DFT results

HgAg$_{2}$GeTe$_{2}$Se$_{2}$ in C2; hybrid DFT (HSE06); magnetic moment 0.00 μB per atom
Sc-Ir-Ga compound ScIrGa$_{2}$ in P2$_{1}$/m; DFT (r2SCAN); nearest neighbours (Ir–Ga) 2.54 Å; nearest neighbours (Sc–Ir) 2.76 Å
Ba₂Cu₄Se₆U in P2₁/c; DFT (r2SCAN); hole mass (along b) 1.3 m_e; hole mass (at 4° from [10−1]) 5.2 m_e; hole mass (at 8° from [101]) 7.4 m_e
amorphous Zn45In34Sn21 oxide; r2SCAN+rVV10 (remark: a learned potential made the glass); electronic dielectric constant 4.43; static dielectric constant 15.9
Nd-Co-Al compound NdCoAl$_{4}$ in Pmma; DFT (r2SCAN); states at the Fermi level 0.25 per eV per atom
PtPdSi2 in P21/m, +1.2% biaxial strain in the (010) plane; optB88-vdW; theoretical band gap 0.00 eV
V-Fe compound V$_{5}$Fe in P4/mmm; MACE-MPA-0 (machine-learned potential); lowest optical phonon at the zone centre (negative if imaginary) 119.7 cm⁻¹
Fm-3m NaF(100) on P21/c HfO2(11-1); r2SCAN+rVV10 with HSE06 band edges; valence offset (film less substrate) -2.78 eV; conduction offset (film less substrate) 0.391 eV
V-Pt-Au compound VPt$_{2}$Au in P4/mmm; DFT (r2SCAN); states at the Fermi level 0.72 per eV per atom
Ti-Ta-Rh compound Ti$_{2}$TaRh in P4/mmm; PET-OMat-S (machine-learned potential); lowest optical phonon at the zone centre (negative if imaginary) 119.4 cm⁻¹
BaIr$_{4}$As$_{12}$ (barium iridium arsenide) in Im$\bar{3}$, 193Ir Mössbauer effect; DFT (r2SCAN); isomer shift against Ir metal (Ir) -0.35 mm/s
3R-CuCNS; hybrid DFT (HSE06); theoretical band gap 3.54 eV; vs measured: band gap = 3.6 eV (beta, hexagonal (rhombohedral), powder, UV-visible absorption)